Simulation summary

Crystal, Space group, Case, Functional, Remark, Result, experiment
B2 CoFe, -, -, GGA-PBEsol, -, phonon-limited resistivity at 300 K 2.4 μΩ cm, "CoFe (phase not stated): resistivity = 7 μΩ cm (298 K, V-free equiatomic alloy)"
"In₀.₉₃₇₅Ga₀.₀₆₂₅As₀.₇₅Sb₀.₂₅/In₀.₂₅Al₀.₇₅As₀.₁₈₇₅Sb₀.₈₁₂₅ heterostructure, pseudomorphic on GaSb(001)", -, -, HSE06 + SOC, -, electron barrier from the first layer into the second 1.321 eV; hole barrier from the first layer into the second 0.020 eV; calculated first layer's gap 0.074 eV; calculated second layer's gap 1.416 eV, -
orthorhombic IrNi, "Pnma, #62", -, r²SCAN, -, mean Bader charge (Ni) 0.25 e; mean Bader charge (Ir) -0.25 e, -
tetragonal Cu₄Ni₃Pd₅, "P4/mmm, #123", "double counting: fixed, bands: pbesol, kelvin: 600", "PBEsol+DMFT at 600 K with a fixed double counting, paramagnetic", -, "paramagnet's gap by DMFT 0.0 eV; mass enhancement by DMFT 2.14; electronic heat capacity coefficient γ by DMFT, per formula unit 82.2 mJ/(mol K²); paramagnet's largest lasting local moment along one axis by DMFT 0.57 μB; largest instantaneous local moment along one axis by DMFT 1.07 μB", -
monoclinic In₈S₃Se₃Te₂, "Cm, #8", -, SevenNet-l3i5+D3(BJ) (machine-learned potential), -, lowest optical phonon at the zone centre (negative if imaginary) 27.51 cm⁻¹, -
rhombohedral silicon ditelluride, "R3̄m, #166", spin-orbit: if heavy, "Eliashberg theory (on r²SCAN's linear response, with PBEsol's spin-orbit correction)", -, "coherence length without defects in r2SCAN, with any correction for spin-orbit coupling 60 nm; spread of the superconducting gap over the Fermi surface in r2SCAN, with any correction for spin-orbit coupling 36 %; product of λ and the phonons' mean square energy in r2SCAN, with any correction for spin-orbit coupling 228 meV²", -
CeIClF, R3m, -, r²SCAN+rVV10 shifted to the HSE06 gap, -, onset of direct absorption at 1 per μm 4.04 eV; calculated onset above band gap 0.02 eV; onset of direct absorption at 10 per μm 5.91 eV; direct absorption at 589 nm 0.00 per μm; efficiency of an ideal solar cell 0.5 μm thick by direct absorption 0.0 %, -
trigonal calcium iodide, "P3̄m1, #164", -, MS2, -, formation energy -1.71 eV per atom, "formation enthalpy = -127.8 kcal/mol (CdI2 type, 298 K)"
monoclinic Lu₃O₃P, "C2/m, #12", -, r²SCAN, -, mean Bader basin volume (Lu) 13.0 Å³; mean Bader basin volume (P) 30.4 Å³; mean Bader basin volume (O) 14.1 Å³, -
tetragonal BaTiO3, P4mm, -, r²SCAN, -, magnetic moment 0.00 μB per atom, -
tetragonal AlRu₂Ta, "P4/mmm, #123", -, r²SCAN, -, resistivity times mean free path along worst axis 77.7 ×10⁻¹⁶ Ω m², -
monoclinic Cu₃NbO₁₆P₄, "Pm, #6", -, r²SCAN, -, elastic constant (C44) 43.1 GPa; elastic constant (C55) 40.1 GPa; elastic constant (C66) 20.9 GPa; elastic constant (C15) 1.3 GPa; elastic constant (C25) 3.6 GPa; elastic constant (C35) 9.4 GPa, -
Bi8S9, R-3m, -, r²SCAN+rVV10, -, states at Fermi level with spin-orbit coupling 0.08 per eV per atom, -
tetragonal CuIn₃La, "I4mm, #107", -, PET-MAD-S 1.6 (machine-learned potential), -, lowest optical phonon at the zone centre (negative if imaginary) 55.85 cm⁻¹, -
"KNb₀.₇₅Ta₀.₂₅O₃/Ba₀.₅Ca₀.₅Zr₀.₂₅Hf₀.₇₅O₃ heterostructure, pseudomorphic on SrZr₀.₇₅Sn₀.₂₅O₃(001)", -, -, a dielectric-dependent hybrid + SOC, -, hole barrier from the first layer into the second 0.602 eV; calculated first layer's gap 2.83 eV; calculated second layer's gap 5.91 eV, -
2H-molybdenum disulfide, -, C_S–Se_S complex, HSE, C_S–Se_S(-2) has its parts in two layers; shallow levels aren't counted, lowest stable charge -2 e, -
FeCo10B3, Cmc21, -, r²SCAN, -, magnetic moment 1.26 μB per atom, -
antifluorite sodium sulfide, "Fm3̄m, #225", "point defect F_S, under the most favorable growth conditions for the defect", r²SCAN with HSE06 band edges, -, formation energy with Fermi level at valence band top (charge +1) -1.56 eV; formation energy with Fermi level at valence band top (charge 0) 1.37 eV; formation energy with Fermi level at valence band top (charge -1) 5.02 eV, -
Ca2ZrPt3Si4, P-4m2, -, r²SCAN, -, states at the Fermi level 0.34 per eV per atom, -
monoclinic Ag₂Ba₂CeS₅, "C2/m, #12", -, r²SCAN+rVV10, -, electron density of states mass 23 m_e; effective density of conduction states at 300 K 2.8e+21 per cm³; distance to the next conduction band 0.00 eV; hole mass 1.2 m_e; hole density of states mass 1.5 m_e; effective density of valence states at 300 K 4.6e+19 per cm³, -
orthorhombic B₂Mo₅P, "Fmmm, #69", "point defect S_P, 1/4 substitution", r²SCAN, -, substitution energy 1.43 eV, -
triclinic AlAu₄Cu₅, "P1̄, #2", -, r²SCAN, -, volume 14.2 Å³ per atom, -
Sr5Al5Sb, P-6m2, -, r²SCAN, -, plasma frequency 0.56 eV; rms Fermi velocity 2.45 ×10⁵ m/s; resistivity times mean free path 419 ×10⁻¹⁶ Ω m²; lowest plasma frequency 0.54 eV; highest plasma frequency 0.60 eV; resistivity times mean free path along best axis 398 ×10⁻¹⁶ Ω m², -
L12 CrPt₃, -, (110) in-plane biaxial strain of -3%, BEEF-vdW, -, density of states within about 0.2 eV of the Fermi level 1.077 states/eV per atom; mean Fermi velocity 3.350 10⁵ m/s; spin polarisation near the Fermi level 56.36 %; largest spin moment on one atom 2.695 μB, "unstrained CrPt3 (Pm-3m): ordered moment = 2.88 μB (for Cr, polarized neutron diffraction)"